Computed values

Within a hybrid's calculation of manganese's light (HSE06 ΔSCF on r2SCAN+U's structure, scaled to measurement), orthorhombic cesium calcium iodide is found to have an emission energy Eem of Mn²⁺ of 1.999 eV.